Simulation summary

[a Pourbaix diagram (r2SCAN, with tabulated energies of ions and oxides)] Hf₈Zr₇TcO₃₂ [P1], pH: 7: thermodynamic driving force for aqueous decomposition at pH 7 and a potential of 1.23 V = 0.08 eV atom⁻¹, mole fraction of constituent elements other than O and H leached or evolved as gas at 1.23 V, pH 7 = 6 %, Pilling–Bedworth ratio for the O-containing solids formed at pH 7 and 1.23 V = 1.0
[a Pourbaix diagram (r2SCAN, with tabulated energies of ions and oxides)] Ba₂InSbO₆ [Fm3̄m], pH: 7: thermodynamic driving force for aqueous decomposition at pH 7 and a potential of 1.23 V = 0.21 eV atom⁻¹, mole fraction of constituent elements other than O and H leached or evolved as gas at 1.23 V, pH 7 = 50 %, Pilling–Bedworth ratio for the O-containing solids formed at pH 7 and 1.23 V = 0.5
[a Pourbaix diagram (r2SCAN+rVV10, with tabulated energies of ions and oxides)] SnSe2 [Pnma], pH: 7: thermodynamic driving force for aqueous decomposition at pH 7 and a potential of 1.23 V = 3.63 eV atom⁻¹, mole fraction of constituent elements other than O and H leached or evolved as gas at 1.23 V, pH 7 = 67 %, Pilling–Bedworth ratio for the O-containing solids formed at pH 7 and 1.23 V = 0.5
[a Pourbaix diagram (r2SCAN, with tabulated energies of ions and oxides)] kyanite (Al₂SiO₅) [P1̄], pH: 7: thermodynamic driving force for aqueous decomposition at pH 7 and a potential of 1.23 V = 0.03 eV atom⁻¹, mole fraction of constituent elements other than O and H leached or evolved as gas at 1.23 V, pH 7 = 0.00 %, Pilling–Bedworth ratio for the O-containing solids formed at pH 7 and 1.23 V = 1.8